| formula | symmetry | case | experiment | theory | result |
|---|---|---|---|---|---|
| hexagonal CaIn2P2 | P63/mmc | - | - | hybrid DFT (HSE06) | theoretical bandgap 1.12 eV |
| tetragonal CuV5 | P4/mmm | fixed Nb5Cu cell | - | BEEF-vdW | theoretical bandgap 0.00 eV |
| orthorhombic FeNi2 | Cmcm | - | FeNi2 (alloy, Fm-3m): saturation moment per atom 1.444 μB (2 K, SQUID) | DFT (r2SCAN) | magnetic moment 1.47 Bohr magnetons per atom |
| rhombohedral Ni15Sc6Si7 | R3m | - | - | DFT (r2SCAN) | mass density 6.13 g cm⁻³; formation energy ΔEcp relative to the most competing phases 35 meV per atom; cohesive energy per atom 5.26 eV per atom; density of states at the Fermi level 0.65 per eV per atom |